Q: What does DFT-LDA give for rhombohedral titanium diselenide (space group R-3m)?
A: The volume is 20.7 Å³ per atom.
In experiments on TiSe2 (P-3m1), the volume is 21.60 Å³/atom (diffraction).

Task: estimate the SCAN result for MgCuZn2 (space group I4/mmm).
Answer: volume 14.0 Å³ per atom

Q: What does r²SCAN give for hexagonal CrPdAs (space group P-62m)?
A: The volume is 15.6 Å³ per atom.

Task: estimate the r2SCAN+D3(BJ) result for C8H4P2 (space group P21/c) (remark: doubtful: it relaxed to a cell whose proportions differ from the given one's by over 8%).
Answer: volume 14.1 Å³ per atom

Task: estimate the WC result for hexagonal diamond Si (space group P63/mmc) (-1.5% biaxial strain in the (10-10) plane).
Answer: volume 19.6 Å³ per atom
Experimentally, unstrained Si (Fd-3m) has a volume of 20.02 Å³/atom (diffraction).

Task: estimate the r2SCAN+D3(BJ) result for rhombohedral BaCaBiTaO6 (space group R3).
Answer: volume 14.9 Å³ per atom

Q: What does rVV10 give for rhombohedral BiAsSe3 (space group R3m)?
A: The volume is 26.9 Å³ per atom.

Task: estimate the r2SCAN+rVV10 result for rhombohedral LaHBrF (space group R-3m).
Answer: volume 19.1 Å³ per atom